Calculated properties

[DFT-PBE] KBaBi in F-43m: density = 4.30 g/cm³, energy above competing phases = 3 meV/atom, cohesive energy = 2.46 eV/atom
[DFT (r2SCAN)] NiCr2S4 in I41md, no. 109: volume = 17 Å³/atom
[DFT (r2SCAN)] rock-salt NaF in Fm-3m, (001) surface, 11.4 Å film: surface electron affinity = 0.5 eV
[LAK] antifluorite lithium oxide: hole mass (harmonic mean over directions) = 1.447 m_e
[spin-polarised PBEsol] Rh/Co3/Cu1/Ag1 at +0.5% strain: work function = 4.62 eV, cap's work of separation = 3.80 J/m²
[DFT-PBEsol] LaMgBN in P4/nmm: lowest optical phonon at the zone centre (negative if imaginary) = 97.64 cm⁻¹, resistivity from phonons at 300 K (in the basal plane) = 18.57 μΩ cm, resistivity from phonons at 300 K (along c) = 86.50 μΩ cm, electron-phonon coupling constant λ = 0.499, electrons' mean free path at 300 K = 6.536 nm
[DFT (r2SCAN)] KNb2O5 in Cmmm, no. 65: least plasma energy over polarisations = 3.25 eV, share of sunlight that a flat surface absorbs = 58 %
[r2SCAN+D3(BJ)] ordered InTe0.5Se0.5 in Cm, no. 8 (remark: doubtful: it includes the strain energy of another functional's geometry): energy of formation = -0.5 eV/atom
[DFT-PBEsol] ordered Sc0.5Ga0.5N in P3m1, no. 156: bulk modulus = 157 GPa
[DFT-PBEsol] PdTe2 in P-3m1, -3% uniaxial strain along [11-20]: lattice constant a = 4.042 Å, lattice constant c = 5.137 Å, density = 8.437 g/cm³, mean distance to the nearest neighbour = 2.691 Å, shortest distance from Te to its first shell of neighbours = 2.691 Å, longest distance from Te to its first shell of neighbours = 2.691 Å; vs experimental value: unstrained PdTe2 (Cd(OH)2 (C6) type, P-3m1): density 8.3 g/cm³ (single crystal, X-ray density); unstrained PdTe2 (merenskyite, P-3m1): a = 4.037, c = 5.132 Å
[DFT-PBE] gallium arsenide, +3% biaxial strain in the (001) plane: energy relative to the unstrained cell = 12.66 meV/atom, mean in-plane stress, positive in tension = 2.772 GPa
[DFT (r2SCAN)] MgWB4 in Immm, no. 71: net moment = 0.0 μB/atom
[hybrid DFT (HSE06)] MgTiSb2O6 in R3, no. 146: calculated least direct gap = 3.87 eV
[r2SCAN+U] LiTiSi2O6 in C2/c, no. 15 (remark: the magnetic order is undecided): largest atomic moment = 0.71 μB, magnetisation = 0.11 T, lead of parallel spins over the best other order = 0.0 meV per magnetic atom
[r2SCAN+rVV10] chalcopyrite silver aluminum telluride: volume = 30 Å³/atom; vs experimental value: volume 29.31 Å³/atom (diffraction)
[hybrid DFT (HSE06)] Li3ScF6 in P321, no. 150: calculated least direct gap = 9.25 eV